At the anisotropic Eliashberg theory in r²SCAN level, KOs2O6 [Fm-3m, No. 225] shows a superconducting temperature by anisotropic Eliashberg theory in r2SCAN of 0.0 K. Experiment gives KOs2O6 (Fd-3m) a superconducting temperature of 9.6 K (by heat-relaxation calorimetry, on a single crystal).
According to anisotropic Eliashberg theory in r²SCAN, CePt5Si [P4/mmm] has a superconducting temperature by anisotropic Eliashberg theory in r2SCAN of 0.0 K.
According to anisotropic Eliashberg theory in r²SCAN, DyRh3B2 [P6/mmm, No. 191] has a superconducting temperature by anisotropic Eliashberg theory in r2SCAN of 5.7 K.
At the anisotropic Eliashberg theory in r²SCAN level, Pt2PbBi [P-6m2] shows a superconducting temperature by anisotropic Eliashberg theory in r2SCAN of 0.7 K.
According to anisotropic Eliashberg theory in r²SCAN, SrNiN [P4_2/mmc, No. 131] has a superconducting temperature by anisotropic Eliashberg theory in r2SCAN of 0.0 K.
At the anisotropic Eliashberg theory in r²SCAN level, RuRhAs2 [P21/m] shows a superconducting temperature by anisotropic Eliashberg theory in r2SCAN of 1.3 K.
At the anisotropic Eliashberg theory in r²SCAN level, TiPtZn2 [F-43m] shows a superconducting temperature by anisotropic Eliashberg theory in r2SCAN of 0.5 K.
According to anisotropic Eliashberg theory in r²SCAN, Na2PtH2 [I4/mmm] has a superconducting temperature by anisotropic Eliashberg theory in r2SCAN of 0.0 K.
According to anisotropic Eliashberg theory in r²SCAN, LiPdCuGe [F-43m] has a superconducting temperature by anisotropic Eliashberg theory in r2SCAN of 3.1 K.
At the anisotropic Eliashberg theory in r²SCAN level, Y2TcH6 [Fm-3m, No. 225] shows a superconducting temperature by anisotropic Eliashberg theory in r2SCAN of 20.4 K.
At the anisotropic Eliashberg theory in r²SCAN level, YMgPb [I4/mmm, No. 139] shows a superconducting temperature by anisotropic Eliashberg theory in r2SCAN of 0.0 K.
At the anisotropic Eliashberg theory in r²SCAN level, Ti3B4 [Immm, No. 71] shows a superconducting temperature by anisotropic Eliashberg theory in r2SCAN of 0.0 K.
At the anisotropic Eliashberg theory in r²SCAN level, Cu3Au-type Pt3Zn shows a superconducting temperature by anisotropic Eliashberg theory in r2SCAN of 1.8 K.